Computed values

vdW-DF-cx run on RhSr3 in C2/m, No. 12 finished: magnetic moment = 0.0 μB/atom
r²SCAN run on As2Cu3KO10 in C2/m, No. 12 finished: magnetic moment = 0.1 μB/atom
r²SCAN run on AgCaF5 in P-1, No. 2 finished: magnetic moment = 0.0 μB/atom
r²SCAN run on Ag2Ca2O5Si in P21/m, No. 11 finished: magnetic moment = 0.0 μB/atom
vdW-DF-cx run on CdI2-type S2Si in P-3m1, No. 164 finished: magnetic moment = 0.0 μB/atom
PBEsol run on Ti3P-type SiTa3 finished: magnetic moment = 0.0 μB/atom
r²SCAN run on AlCo4Y in P-6m2, No. 187 finished: magnetic moment = 0.9 μB/atom; vs expt.: AlCo4Y (alloy, P6/mmm): saturation moment per atom = 0.7 μB (4 K, magnetisation to 9 T)
WC run on CoNi5Pt2 in I4/mmm, No. 139 finished: magnetic moment = 0.7 μB/atom
r²SCAN run on Al4CoCu3 in P4/mmm, No. 123 finished: magnetic moment = 0.0 μB/atom
r²SCAN run on As2CaK3O8 in C2/m, No. 12 finished: magnetic moment = 0.1 μB/atom
r2SCAN+rVV10 run on MgNiPtS4Zn in P1, No. 1 finished: magnetic moment = 0.0 μB/atom
r²SCAN run on C3GaTi6 in P21/m, No. 11 finished: magnetic moment = 0.0 μB/atom